Computed values

formula; space group; case; theory; result; measured
NiO; Fm-3m; -; revTPSS; lattice parameter a 4.156 Å; a = 4.177 Å (fcc)
Co7Cu3; P3m1; nickel substitutional on cobalt (site 7 of 7), 14.3% Ni; DFT (PBEsol); "lattice parameter a 2.466 Å; cell length c 20.27 Å; average of the 12 shortest interatomic distances from the doping site 2.454 Å; lattice volume change on a per-atom basis 0.209 %"; -
Cs2AgBiBr6; Fm-3m; -; vdW-DF3-opt2; lattice parameter a 11.248 Å; a = 11.29 Å (293 K, powder X-ray diffraction)
Ba3Ge4; Immm; -; DFT (r2SCAN); "lattice parameter a 4.290 Å; lattice parameter b 5.076 Å; cell length c 19.66 Å; crystal density 5.451 g/cm3; average nearest-neighbor distance ⟨dNN⟩ 2.955 Å; shortest Ge–neighbor distance in the first coordination shell 2.574 Å"; -